SrGeO3 in P-1 by DFT (r2SCAN) -> bulk modulus 67 GPa [experimental value: SrGeO3 (Pm-3m): bulk modulus 203 GPa (powder, synchrotron X-ray diffraction at 22-55 GPa)]
Sc4SeS4 in C2/m, monoclinic by DFT (r2SCAN) -> bulk modulus 73 GPa
C7H4I2Se in P21/m by rVV10 -> bulk modulus 15 GPa
Ti4MnFe in P4/mmm by DFT (r2SCAN) -> bulk modulus 129 GPa
SrLaAlO4 in I4mm by DFT (r2SCAN) -> bulk modulus 161 GPa
Sr2InSn in P21/m by DFT (PBEsol) -> bulk modulus 33 GPa
monoclinic cerium orthophosphate by BLYP, Reuss's bound, as under hydrostatic pressure -> bulk modulus 94 GPa [experimental value: bulk modulus 121 GPa (polycrystal)]
YNiSi in Pnma, orthorhombic by DFT (r2SCAN) -> bulk modulus 116 GPa
HfAl7 in Fm-3m by DFT (r2SCAN) -> bulk modulus 100 GPa
AuInI4 in I-4 by r2SCAN+rVV10 -> bulk modulus 14 GPa
Zr2Ti3Sn4 in P2_1/c, monoclinic by DFT (r2SCAN) -> bulk modulus 113 GPa
C10H13NO2S in P-1, triclinic by r2SCAN+rVV10 -> bulk modulus 10 GPa
Mg2CoWO6 in P21/c by r2SCAN+U -> bulk modulus 157 GPa
Al6PAs5 in P3m1, trigonal by PET-MAD-S 1.6+D3(BJ) (machine-learned potential) -> bulk modulus 73 GPa
GdLu7O12 in I2_12_12_1, orthorhombic by DFT (r2SCAN) -> bulk modulus 160 GPa
Mn7Si12 in I4122 by DFT (r2SCAN) -> bulk modulus 168 GPa
Li2CdSiS2Se2 in Cc, monoclinic by SevenNet-l3i5 (machine-learned potential) -> bulk modulus 36 GPa
Ti4SiC2 in Cmcm, orthorhombic by DFT (r2SCAN) -> bulk modulus 189 GPa
LiNiBeSi in F-43m, cubic by r2SCAN+rVV10 -> bulk modulus 139 GPa
Pt3Rh2Se10 in P-3m1, trigonal by r2SCAN+rVV10 -> bulk modulus 55 GPa
HfTiIr2 in P4/mmm, 1 + 1 superlattice by SevenNet-l3i5 (machine-learned potential) -> bulk modulus 210 GPa
Sc6As2PSe3 in C2/m, monoclinic by DFT (r2SCAN) -> bulk modulus 90 GPa
CsK4F5 in C2/m, monoclinic by PET-MAD-S 1.6+D3(BJ) (machine-learned potential) -> bulk modulus 34 GPa
Cr3Si in Pm-3n by DFT (r2SCAN) -> bulk modulus 147 GPa